Calculated properties

Calculations on V2Se [P4/nmm] (on the lattice of V2Te) with DFT (LDA) yield a calculated E_gap of 0.00 eV.
Calculations on ordered CdS₀.₅Se₀.₂₅Te₀.₂₅ [P3m1, #156] with DFT-HSE06 yield a calculated E_gap of 0.79 eV.
With DFT-HSE06, we obtain for Na2Cu(NO3)4 [P21/c] a calculated E_gap of 4.02 eV.
In the lab, RuAl2 (Fddd) shows a band gap of 0.3 eV (polycrystal, 95% dense, Arrhenius fit of resistivity above 500 K). Calculations on RuAl2 [Fddd] with HSE03 yield a calculated E_gap of 0.44 eV.
With DFT-HSE06, we obtain for C15H19NO5 [P-1] a calculated E_gap of 3.63 eV.
Calculations on Cu₄IrNb [F4̄3m, #216] with DFT-HSE06 yield a calculated E_gap of 0.00 eV.
With r2SCAN+rVV10, we obtain for C10H12IN3O [P-1] a calculated E_gap of 2.60 eV.
With DD-r2SCANH with spin-orbit coupling, we obtain for ordered K₀.₅Na₀.₅Cu₃S₂ [R3̄m, #166] a calculated E_gap of 2.21 eV.
Calculations on H8NC3Cl [P21/c] with DFT (LDA) yield a calculated E_gap of 5.29 eV.
With DFT-r2SCAN, we obtain for CrGe2 [I4/mmm] (no spin) a calculated E_gap of 0.00 eV.
Calculations on KGdO2 [R-3m] with DFT-HSE06 yield a calculated E_gap of 5.29 eV.
Calculations on Y6NiTe5 [C2/m] with DFT-HSE06 yield a calculated E_gap of 0.00 eV.